Computed values

1. Li2ZnSnSe4 in Pc, n-type carriers: HSE06 + SOC maximum power factor divided by relaxation time at 300 K with a Seebeck coefficient magnitude of at least 100 μV/K 2.4 ×10¹⁰ W/(m K² s)
2. CaLaCu2 in Amm2: r²SCAN shear modulus 12.9 GPa, E-modulus 35.2 GPa, Poisson ratio (ν) 0.37, crystallographic density Dx 5.22 g cm⁻³, hydrostatic bulk modulus 41.8 GPa, A^U 1.3
3. Fe3Si in Fm-3m, (111) surface, Fe-terminated, with Si beneath: r²SCAN work function Φ 3.83 eV
4. Ti2GaN MAX phase, +1.5% [0001] uniaxial strain: HSE atomic volume 12.9 Å³ per atom
5. YIn2Sn2 in Cmcm: r²SCAN smallest tin–tin separation d_min 3.10 Å, smallest indium–indium separation d_min 3.11 Å, Y–Sn nearest-neighbor distance 3.13 Å
6. Cd2HgS3 in Cmc2_1, (100) surface, 6.2-Å-thick slab: PBEsol+D3 (remark: doubtful: it includes the strain energy of another functional's geometry) γ_surf 0.60 J m-2
7. P2/c MgWO4(010) on Ibam Ba2ZnAs2(010): r²SCAN+rVV10 work of separation W_sep 0.798 J m-2, shortest nearest-neighbour distance across the interface 2.75 Å, interfacial dipole 1.05 eV
8. rhombohedral Bi2GeTe4(0001)/cubic PbF2(111) heterojunction: r²SCAN+rVV10 with HSE06 band edges band offset VBM(Bi2GeTe4) − VBM(PbF2) 2.60 eV
9. CaBi6V4O20 in P-1: HSE calculated lowest direct bandgap 4.09 eV, calculated E_gap with SO coupling 3.77 eV, calculated smallest direct gap including spin–orbit coupling (SOC) 3.83 eV
10. NaRhSe2 in P-3m1, (10-12) surface: r²SCAN+rVV10 γ_surf 0.75 J m-2
11. KZnP in P6_3/mmc: r²SCAN+rVV10 atomic volume 23.7 Å³ per atom; vs expt.: volume = 24.48 Å³/atom (diffraction)
12. CaPd2As2 in P4/nmm: r²SCAN 4d orbital population per Pd atom (occupied states) 9.3, centroid of the occupied Pd 4d PDOS (EF = 0) -3.51 eV, 4s orbital population per As atom (occupied states) 1.7, centroid of the occupied As 4s PDOS (EF = 0) -11.33 eV, 4p orbital population per As atom (occupied states) 3.8, centroid of the occupied As 4p PDOS (EF = 0) -3.73 eV
13. C16H8Br4I3S12 in P-1: r²SCAN+rVV10 lightness in the CIE L*a*b* color space 53, colour parameter a* -10, b* 4, CIELAB chroma 11
14. ZrNbO4F in Pmma: G0W0@r²SCAN onset of fast impact ionization (II) by conduction electrons in one-shot GW 8.4 eV, calculated G₀W₀ bandgap Eg entering the impact ionisation rates 3.31 eV, G0W0 onset energy for rapid impact ionization by hot holes 16.3 eV, G0W0 quasiparticle lifetime of electrons 15 eV above the conduction band minimum 1.27 fs
15. Au2SbS2 in C2/m, holes: HSE06 + SOC maximum power factor divided by relaxation time at 300 K 13 ×10¹⁰ W/(m K² s), maximum power factor divided by relaxation time at 600 K 31 ×10¹⁰ W/(m K² s), maximum power factor divided by relaxation time at 900 K 41 ×10¹⁰ W/(m K² s)
16. Mg6Se5S in C2/m, n-type carriers: HSE06 + SOC maximum power factor divided by relaxation time at 300 K 7.1 ×10¹⁰ W/(m K² s), maximum power factor divided by relaxation time at 600 K 20 ×10¹⁰ W/(m K² s), maximum power factor divided by relaxation time at 900 K 36 ×10¹⁰ W/(m K² s)
17. ZnMoN2 in P6_3mc: r²SCAN shear modulus 125 GPa, E-modulus 323 GPa
18. Al2O3 in Pbcn, Dy on Al's site: r²SCAN with HSE06 band edges non-4f unpaired-electron count for net charge +1 1, non-4f unpaired-electron count for net charge 0 0.00
19. InIrSe3 in C2/m: r²SCAN me* at 10° from [101] 0.22 m_e, effective electron mass in the b direction 0.30 m_e, me* at 11° from [10−1] 0.54 m_e
20. TiCu2Al in F-43m, lattice parameters set to TiCu2Ga values: HISS mean density of states in a window of roughly ±0.2 eV centred on EF 0.421 states/eV per atom, mean carrier speed at the Fermi energy 4.853 10⁵ m/s
21. CsHS2O6F2 in C2/c, p-type carriers: HSE06 + SOC (remark: The holes are so heavy that they may hop rather than move in bands, which the calculation assumes) maximum power factor divided by relaxation time at 300 K 3.8 ×10¹⁰ W/(m K² s), maximum power factor divided by relaxation time at 600 K 2.6 ×10¹⁰ W/(m K² s), maximum power factor divided by relaxation time at 900 K 2.0 ×10¹⁰ W/(m K² s)
22. BaMgIn2Al in I-4m2: r²SCAN Vzz(Al) -0.96 ×10²¹ V/m², electric field gradient asymmetry η at the aluminum nucleus 0.00, magnitude of the Al quadrupole coupling constant 3.41 MHz, highest ν_NQR(Al) 1.02 MHz
23. cubic La2O3(110)/antifluorite Na2O(110) heterojunction: r²SCAN+rVV10 with HSE06 band edges band offset VBM(La2O3) − VBM(Na2O) -0.0859 eV, band offset CBM(La2O3) − CBM(Na2O) 1.23 eV
24. In8GaSn2 in Immm: r²SCAN Vzz(Ga) -2.26 ×10²¹ V/m², electric field gradient asymmetry η at the gallium nucleus 0.15, magnitude of the Ga quadrupole coupling constant 9.33 MHz, highest ν_NQR(Ga) 4.68 MHz, Vzz(Sn) 2.67 ×10²¹ V/m², electric field gradient asymmetry η at the tin nucleus 0.94